{"compound": "LaPdAs", "space_group": "P-6m2", "method": "HSE06", "computed energy gap [eV]": 0.00}
{"compound": "CuGeAsS", "space_group": "R3m, no. 160", "system": "P-for-As substitution, 25% P", "method": "r²SCAN", "a-axis length [Å]": 3.820, "c [Å]": 18.72, "average distance from the dopant site to its 4 nearest neighbors [Å]": 2.358, "change in average atomic volume [%]": -1.704}
{"compound": "TaIrGe", "space_group": "F-43m", "method": "revTPSS", "computed widest gap in the density of states around EF [eV]": 0.953, "computed energy separation between the highest filled and lowest empty states [eV]": 0.953, "measured": "band gap = 1.64 eV (cubic half-Heusler (LiAlSi-type), ceramic, 300 K, UV-vis diffuse reflectance)"}
{"compound": "Sc2Ag3In3", "space_group": "Pmmm", "method": "r²SCAN", "spectral width of the hyperbolic regime [eV]": 0.00, "interband ε2 averaged over 800–2500 nm": 36}
{"compound": "TaK₂I₂Br₄", "space_group": "P1̄, no. 2", "method": "r²SCAN+rVV10", "Ta quadrupolar coupling constant CQ (absolute value) [MHz]": 1476, "highest nuclear quadrupole resonance frequency of tantalum [MHz]": 304, "EFG Vzz (I) [×10²¹ V/m²]": 27.5, "quadrupole asymmetry parameter for iodine": 0.29, "I quadrupolar coupling constant CQ (absolute value) [MHz]": 457, "highest nuclear quadrupole resonance frequency of iodine [MHz]": 135}
{"compound": "AlAgPo₂", "space_group": "I4̄2d, no. 122", "method": "HSE06+D3", "volume [Å^3/atom]": 32.1}
{"compound": "C₂HgN₂Se₂", "space_group": "P2₁/c, no. 14", "method": "HSE06+D3(BJ)", "computed energy gap [eV]": 3.18}
{"compound": "ZrVAl", "space_group": "Imma", "system": "(011) surface, ending in half a plane of Zr over Al", "method": "r²SCAN", "vacuum work function [eV]": 4.13}
{"compound": "AlAg₂CsF₆", "space_group": "R3̄, no. 148", "method": "r²SCAN", "F 2p PDOS per atom integrated over occupied states": 5.7, "DOS-weighted average of E − E_VBM over occupied F 2p states [eV]": -3.38}
{"compound": "SnFeNiMgSe₄", "space_group": "Pm, no. 6", "method": "r²SCAN+rVV10", "ΔEf [eV per atom]": -0.60}
{"compound": "MgInRhO4", "space_group": "P4122", "method": "r²SCAN", "average Bader charge of Mg [e]": 1.75, "average Bader charge of In [e]": 1.93, "average Bader charge of Rh [e]": 1.33, "average Bader charge of O [e]": -1.25}
{"compound": "YRh6P4", "space_group": "P-6", "method": "r²SCAN", "plasma energy ħω_p [eV]": 2.11, "rms electron group velocity at EF [×10⁵ m/s]": 2.57, "ρλ [×10⁻¹⁶ Ω m²]": 31.3, "minimum plasma frequency [eV]": 1.46, "largest principal plasma frequency [eV]": 3.02, "figure of merit ρλ along the optimal transport axis [×10⁻¹⁶ Ω m²]": 16.4}
{"compound": "Ga₂AuPd₈", "space_group": "Immm, no. 71", "method": "r²SCAN", "Pd 4d contribution to N(EF) in states per eV per Pd atom": 0.36, "Au 5d contribution to N(EF) in states per eV per Au atom": 0.19, "Ga 4s contribution to N(EF) in states per eV per Ga atom": 0.087, "Ga 4p contribution to N(EF) in states per eV per Ga atom": 0.28}
{"compound": "Ni₂Co₃Fe", "space_group": "P6̄2m, no. 189", "system": "double counting: fixed, bands: r2scan, kelvin: 600", "method": "r²SCAN+DMFT at 600 K with a fixed double counting, paramagnetic", "paramagnetic DMFT band gap [eV]": 0.0, "maximum persistent local magnetic moment along one axis in the paramagnetic state (DMFT) [μB]": 2.10, "max. local √⟨m_z²⟩ (DMFT) [μB]": 2.50}
{"compound": "Ca2V2O7", "space_group": "C2/m", "system": "interstitial O, in the growth that favours it most", "method": "r²SCAN with HSE06 band edges", "energy of formation for net charge +2 with the electron chemical potential at the VBM [eV]": -1.04, "energy of formation for net charge +1 with the electron chemical potential at the VBM [eV]": 0.55, "energy of formation for net charge 0 with the electron chemical potential at the VBM [eV]": 2.19, "energy of formation for net charge -1 with the electron chemical potential at the VBM [eV]": 4.85, "energy of formation for net charge -2 with the electron chemical potential at the VBM [eV]": 7.82}
{"compound": "ZnRu₂V", "space_group": "P4/mmm, no. 123", "method": "HSE03", "lowest zone-center optical phonon frequency (negative if imaginary) [1/cm]": 101.6}
{"compound": "KAuC", "space_group": "Cmcm", "method": "r²SCAN", "computed energy gap [eV]": 0.00}
{"compound": "VB (vanadium monoboride)", "space_group": "I4₁/amd, no. 141", "method": "HSE06", "average DOS within approximately ±0.2 eV of the Fermi level [states/eV per atom]": 0.253}
{"compound": "C₃HF₆KO₄S₂", "space_group": "C2/c, no. 15", "method": "r²SCAN+rVV10", "electron mass 12° off the c-axis [m_e]": 1.7, "electron m* (∥ b) [m_e]": 2.2, "electron eff. mass (12° off the (100) normal) [m_e]": 11}
{"compound": "Cu5CoPt2Ni6", "space_group": "Cm", "method": "PBEsol", "ΔEf [eV per atom]": 0.03}
{"compound": "ZrMgSe₃", "space_group": "P2₁/m, no. 11", "system": "at 300 K", "method": "r²SCAN+rVV10", "median mean free path of heat carriers [nm]": 25, "median heat-carrier speed [km s⁻¹]": 2.1, "median lifetime of heat-carrying phonons [ps]": 11}
{"compound": "Al₉Mn₂Ca", "space_group": "P6/mmm, no. 191", "method": "r²SCAN", "remark": "metallic, and in good metals electrons carry most of the heat", "B/G ratio": 1.23, "longitudinal speed of sound [km s⁻¹]": 6.98, "transverse wave speed cT [km s⁻¹]": 4.36, "average speed of sound [km s⁻¹]": 4.80, "Debye temperature [K]": 562, "minimum lattice contribution to the thermal conductivity [W/(m·K)]": 1.3}
{"compound": "Ti2Rh", "space_group": "I4/mmm", "method": "PBEsol", "ΔEf [eV per atom]": -0.63}
{"compound": "C5H4N2O3Te2", "space_group": "P-1", "method": "rVV10", "remark": "doubtful: the cell isn't fully relaxed", "computed lowest direct bandgap [eV]": 1.710}
{"compound": "CoTi₂O₁₀P₂", "space_group": "P2₁/c, no. 14", "system": "at 300 K", "method": "r²SCAN+U", "cubic force at classical thermal amplitudes (% of harmonic)": 14, "100 × τ_4ph⁻¹/τ_total⁻¹ for heat-carrying modes": 9, "percentage contribution of tunneling to thermal conductivity": 13}
{"compound": "beta-germanium diselenide", "space_group": "P2₁/c, no. 14", "system": "As-for-Ge substitution, site 4e at 0.16 0.5 0.3", "method": "HSE06", "transition level ε(1+/0) measured from the VBM [eV]": 1.19, "transition level ε(1+/0) measured down from the CBM [eV]": 1.33, "transition level ε(0/1−) measured from the VBM [eV]": 1.64, "transition level ε(0/1−) measured down from the CBM [eV]": 0.88}
{"compound": "AlZr₃C", "space_group": "Cmcm, no. 63", "system": "(011) facet, terminated by Zr over Zr, Zr and Al₂C₂", "method": "r²SCAN", "surface relaxation Δz of the outer Zr atoms (relative to the slab center, outward positive) [Å]": -0.22}
{"compound": "ordered PbS₀.₇₅Se₀.₂₅", "space_group": "Amm2, no. 38", "method": "r²SCAN+rVV10", "ΔEf [eV per atom]": -0.68}
{"compound": "brownmillerite Ba₂In₂O₅(100)/tetragonal AgIn₅Se₈(001) heterojunction", "method": "r²SCAN+rVV10 with HSE06 band edges", "valence band offset (Ba₂In₂O₅ relative to AgIn₅Se₈) [eV]": 0.402, "conduction band offset (Ba₂In₂O₅ relative to AgIn₅Se₈) [eV]": 1.40}
{"compound": "In₅Sr", "space_group": "Cmmm, no. 65", "method": "r²SCAN", "modulus of rigidity (G) [GPa]": 11.9, "Young modulus [GPa]": 32.4, "transverse contraction ratio": 0.36, "crystallographic density Dx [g/cm^3]": 6.62, "incompressibility K [GPa]": 37.9, "universal anisotropy index A^U": 2.3}
{"compound": "SrTeSe₂", "space_group": "P4̄2₁m, no. 113", "method": "r²SCAN+rVV10", "bulk modulus [GPa]": 40}
{"compound": "rock-salt LiF(100)/tetragonal BaMoO₄(001) interface", "method": "r²SCAN+rVV10", "work of separation [J m-2]": 0.456, "d_min (film–substrate) [Å]": 2.16, "potential step due to the interface dipole [eV]": -0.158}